DFT results

| Crystal | Space group | Theory | Result | experimental value |
|---|---|---|---|---|
| minyulite (KAl2(PO4)2F·4H2O) | - | r²SCAN+rVV10 | gap slope with pressure 77.2 meV/GPa; calculated gap slope with log volume -4.63 eV; calculated least direct gap slope with log volume -5.18 eV; hydrostatic bulk modulus 60.0 GPa | - |
| SrWO4 | P2_1/c | r²SCAN | gap slope with pressure 7.9 meV/GPa; calculated gap slope with log volume -0.43 eV; calculated least direct gap slope with log volume -0.42 eV; hydrostatic bulk modulus 54.3 GPa | SrWO4 (scheelite, I41/a): pressure slope of the gap 3.7 meV/GPa (direct gap), bulk modulus 63 GPa (powder, ADXRD in diamond-anvil cell) |
| CsGd(CO3)2 | P-1 | r²SCAN | gap slope with pressure 82.5 meV/GPa; calculated gap slope with log volume -4.03 eV; calculated least direct gap slope with log volume -4.05 eV; log moment slope with log volume 0.00; hydrostatic bulk modulus 48.8 GPa | - |
| Ru2Re(NH3)10Cl10 | C2/m | r²SCAN+rVV10 | gap slope with pressure -3.9 meV/GPa; calculated gap slope with log volume 0.08 eV; calculated least direct gap slope with log volume 0.06 eV; log moment slope with log volume 0.07; hydrostatic bulk modulus 20.0 GPa | - |